First-principles data

crystal  space group  functional  μ₀M_spin [T]  expt.
Tl2Cr3S6  C2/m  r2SCAN + SOC  0.41  -
Mn2VAl  Fm-3m  r2SCAN + SOC  0.89  net moment = 0.485 μB/atom (at 5 K, by magnetisation measurements)